DFT results

La1 Ni1 O3 in Pnma, j: 0.3, double counting: following, kelvin: 600 / PBEsol+DMFT at 600 K with J = 0.3 eV, paramagnetic / paramagnet's gap by DMFT 0.0 eV / mass enhancement by DMFT 1.8 / electronic heat capacity coefficient γ by DMFT, per formula unit 7.3 mJ/(mol K²) / paramagnet's largest lasting local moment along one axis by DMFT 0.3 μB / largest instantaneous local moment along one axis by DMFT 1.20 μB; vs observed: La1 Ni1 O3 (R-3c): Sommerfeld coefficient = 11.7 mJ/(mol K²) (on a single crystal); La1 Ni1 O3 (phase not stated): band gap = 0 eV (metallic, no gap)
marcasite cobalt disulfide, double counting: fixed, kelvin: 600 / PBEsol+DMFT at 600 K with a fixed double counting, paramagnetic / paramagnet's gap by DMFT 0.0 eV / mass enhancement by DMFT 2.8 / electronic heat capacity coefficient γ by DMFT, per formula unit 23.7 mJ/(mol K²) / paramagnet's largest lasting local moment along one axis by DMFT 0.8 μB / largest instantaneous local moment along one axis by DMFT 1.52 μB; vs observed: CoS2 (Pa-3): band gap = 0 eV (a metal, no gap), Sommerfeld coefficient = 21 mJ/(mol K²) (ferromagnetic state)
cubic perovskite SRO, j: 0.2, double counting: following, kelvin: 600 / PBEsol+DMFT at 600 K with J = 0.2 eV, paramagnetic / paramagnet's gap by DMFT 0.0 eV / mass enhancement by DMFT 1.5 / electronic heat capacity coefficient γ by DMFT, per formula unit 25.5 mJ/(mol K²) / paramagnet's largest lasting local moment along one axis by DMFT 0.5 μB / largest instantaneous local moment along one axis by DMFT 1.53 μB; vs observed: SrRuO3 (Pnma): band gap = 0 eV (a metal, no gap), Sommerfeld coefficient = 33 mJ/(mol K²)
lithium iron arsenide in P4/nmm, double counting: fixed, kelvin: 600 / PBEsol+DMFT at 600 K with a fixed double counting, paramagnetic / paramagnet's gap by DMFT 0.0 eV / mass enhancement by DMFT 2.8 / electronic heat capacity coefficient γ by DMFT, per formula unit 13.1 mJ/(mol K²) / paramagnet's largest lasting local moment along one axis by DMFT 1.2 μB / largest instantaneous local moment along one axis by DMFT 2.13 μB; vs observed: LiFeAs (P4/nmm): Sommerfeld coefficient = 9.99 mJ/(mol K²) (above the critical temperature, by relaxation calorimetry, on a single crystal)
KNi2S2 in I4/mmm / PBEsol+DMFT at 600 K with a fixed double counting, paramagnetic / paramagnet's gap by DMFT 0.0 eV / mass enhancement by DMFT 1.8 / electronic heat capacity coefficient γ by DMFT, per formula unit 25.3 mJ/(mol K²) / largest instantaneous local moment along one axis by DMFT 1.08 μB / paramagnet's largest lasting local moment along one axis by DMFT 0.3 μB; vs observed: band gap = 0 eV (a metal, no gap), Sommerfeld coefficient = 68 mJ/(mol K²) (from 1.8 to 20 K, from the heat capacity, on a polycrystal)
B20 manganese monosilicide in P213, double counting: fixed, kelvin: 300 / PBEsol+DMFT at 300 K with a fixed double counting, paramagnetic / paramagnet's gap by DMFT 0.0 eV / mass enhancement by DMFT 2.3 / electronic heat capacity coefficient γ by DMFT, per formula unit 14.9 mJ/(mol K²) / paramagnet's largest lasting local moment along one axis by DMFT 0.6 μB / largest instantaneous local moment along one axis by DMFT 2.03 μB; vs observed: band gap = 0 eV (a metal, no gap), Sommerfeld coefficient = 36 mJ/(mol K²) (from C/T extrapolated to 0 K)
Ca1 Ni3 in R-3m, u: 6.0, double counting: fixed, kelvin: 600 / PBEsol+DMFT at 600 K with U = 6 eV and a fixed double counting, paramagnetic / paramagnet's gap by DMFT 0.0 eV / mass enhancement by DMFT 1.5 / electronic heat capacity coefficient γ by DMFT, per formula unit 21.0 mJ/(mol K²) / paramagnet's largest lasting local moment along one axis by DMFT 0.2 μB / largest instantaneous local moment along one axis by DMFT 0.98 μB; vs observed: Ca1 Ni3 (R-3m): band gap = 0 eV (a metal, no gap), Sommerfeld coefficient = 36.28 mJ/(mol K²) (with spin fluctuations fitted by a separate term, at a low temperature, by heat-pulse relaxation calorimetry, on a single crystal)
beta-Ti6Sn5, double counting: fixed, kelvin: 600 / PBEsol+DMFT at 600 K with a fixed double counting, paramagnetic / paramagnet's gap by DMFT 0.0 eV / mass enhancement by DMFT 1.3 / electronic heat capacity coefficient γ by DMFT, per formula unit 38.1 mJ/(mol K²) / paramagnet's largest lasting local moment along one axis by DMFT 0.3 μB / largest instantaneous local moment along one axis by DMFT 1.70 μB; vs observed: Ti6Sn5 (P63/mmc): band gap = 0 eV (a metal, no gap), Sommerfeld coefficient = 40 mJ/(mol K²) (at a low temperature, from the heat capacity)